- Ta2NbW5 (space group Cmmm): r²SCAN lattice constant a 6.414 Å, lattice constant b 12.85 Å, lattice constant c 6.418 Å, density 17.25 g/cm³, mean distance to the nearest neighbour 2.773 Å
- Zn2SnSiAs4 (space group I-4), holes: HSE06+SOC Seebeck coefficient at 600 K (doping 1e+18 per cm³) 568 μV/K, Seebeck coefficient at 600 K (doping 1e+19 per cm³) 373 μV/K, Seebeck coefficient at 600 K (doping 1e+20 per cm³) 196 μV/K, Seebeck coefficient at 600 K (doping 1e+21 per cm³) 79 μV/K
- manganese chromite (MnCr<sub>2</sub>O<sub>4</sub>) (space group Fd-3m): r2SCAN+U shifted to the HSE06 gap refractive index at long wavelengths 2.11, electronic permittivity 4.45, refractive index at 589 nm 2.17, Abbe number 26, onset of direct absorption at 1 per μm 4.17 eV, theoretical onset above band gap 0.26 eV
- molybdenum borocarbide (Mo<sub>2</sub>BC) (space group Cmcm): r²SCAN electron phonon coupling lambda 0.98, three lowest branches share of lambda 60 %, superconducting temperature 9.1 K, superconducting temperature anisotropic 14 K, superconducting temperature by McMillan's formula 9.9 K, superconducting temperature by Allen and Dynes formula 10 K [expt.: superconducting temperature 5.4 K]
- Fe-Pt-Al compound Fe<sub>3</sub>PtAl<sub>4</sub> (space group P4/mmm): r²SCAN magnetic moment 0.33 μB/atom
- CeRb<sub>2</sub>Br<sub>4</sub>F<sub>2</sub> (space group C2/m, #12): r2SCAN+rVV10 shifted to the HSE06 gap theoretical onset above band gap 0.23 eV, onset of direct absorption at 10 per μm 2.96 eV, direct absorption at 589 nm 0.00 per μm, efficiency of an ideal solar cell 0.5 μm thick by direct absorption 10.0 %
- fergusonite lutetium niobate, temp. 600 K: r²SCAN cubic forces at classical thermal displacements percent of harmonic 20, four phonon percent of heat carrying phonons scattering 13, tunnelling percent of conductivity 23
- Cu2RhBr6 (space group R-3): r2SCAN+D3(BJ) lowest optical phonon at the zone centre (negative if imaginary) -81.94 cm⁻¹
- Li2MgHg4Cd (space group R-3m): r²SCAN colour CIELAB (L*) 92, colour CIELAB (a*) -1, colour CIELAB (b*) -3, colour CIELAB (C*) 3
- bismuth scandium oxide BiScO<sub>4</sub> (space group Cmmm): HSE theoretical least direct gap 1.75 eV
- Bi<sub>2</sub>OS<sub>2</sub> (space group P4/nmm), V<sub>Bi</sub> center, crystallographic site 2c, frac. coords. [0.25, 0.25, 0.63]: r2SCAN+rVV10 with HSE06 band edges (remark: further charges may be stable) zero phonon line (hole capture at charge 0) 0.88 eV, relaxation energy (hole capture at charge 0) 1.13 eV, mean phonon energy (hole capture at charge 0) 7 meV, lower bound on the Huang Rhys factor (hole capture at charge 0) 168.7, classical barrier to nonradiative capture (hole capture at charge 0) 0.01 eV
- Al<sub>4</sub>As<sub>2</sub>NP (space group Pm): GFN1-xTB (tight binding) lowest optical phonon at the zone centre (negative if imaginary) 51.61 cm⁻¹
- hafnium vanadium gallium carbide Hf<sub>4</sub>V<sub>2</sub>Ga<sub>3</sub>C<sub>3</sub> (space group C2/c): r²SCAN electrons per atom (filled shells, Hf 5d) 3.0, electrons per atom (filled shells, V 3d) 3.8, band centre from the Fermi level (filled shells, V 3d) -2.29 eV, electrons per atom (filled shells, Ga 4s) 1.1, band centre from the Fermi level (filled shells, Ga 4s) -6.47 eV, electrons per atom (filled shells, Ga 4p) 2.3
- 4H-SiC (0001)/WB<sub>2</sub> interface: r²SCAN interface energy 1.28 J/m²
- cesium manganese arsenide CsMnAs (space group P4/nmm), temp. 300 K: r2SCAN+rVV10 median speed (heat carriers along the best direction) 1.2 km/s, median lifetime (heat carriers along the best direction) 13 ps
- dimanganese boride (Mn<sub>2</sub>B) (space group I4/mcm), under uniaxial strain of -1.5% in the [100] direction: GGA-PBEsol volume 8.5 Å³/atom [expt.: unstrained Mn2B (I4/mcm): volume 9.29 Å³/atom (diffraction)]
- K3V(PO4)2 (space group P-3m1): HSE theoretical least direct gap 3.27 eV
- C<sub>2</sub>H<sub>6</sub>O<sub>2</sub> (space group P2<sub>1</sub>2<sub>1</sub>2<sub>1</sub>), V<sub>O</sub> center, on the 4a site, fractional coordinates 0.01, 0.65, 0.89: HSE transition level above valence band (+2/0) 1.53 eV, transition level below conduction band (+2/0) 5.91 eV
- C8H20N14Ni (space group P-1): r2SCAN+rVV10 bulk modulus 22 GPa
- strontium scandium silver oxide Sr<sub>2</sub>ScAgO<sub>4</sub> (space group P4/mmm): r²SCAN electron effective mass 1.09 m_e
- Zr-Ni compound Zr<sub>2</sub>Ni<sub>7</sub> (space group C2/m), (010) facet, 2 Ni termination above 2 Ni and 2 Ni and, on the other side, Zr<sub>2</sub>Ni termination above 2 Ni: r²SCAN mean surface energy 2.47 J/m², mean tensile surface stress averaged over directions 0.8 N/m
- film of GdVO<sub>4</sub> (110) (I4<sub>1</sub>/amd) on SiO<sub>2</sub> (001) (I-42d): r2SCAN+rVV10 with HSE06 band edges (remark: 4f levels left out) valence offset (film less substrate) -0.14 eV, conduction offset (film less substrate) -3.51 eV
- O<sub>7</sub>P<sub>2</sub>PbPd (space group Pnma): r2SCAN shifted to the HSE06 gap refractive index at 589 nm (along a) 1.95, refractive index at 589 nm (along b) 1.87, refractive index at 589 nm (along c) 1.97
- Mo<sub>2</sub>Se<sub>5</sub>Te<sub>3</sub>Ti<sub>2</sub> (space group P3m1): rVV10 theoretical band gap 0.00 eV